| Element | Atomic electron affinity (eV) |
|---|---|
| gold | 2.31 |
| mercury | unbound |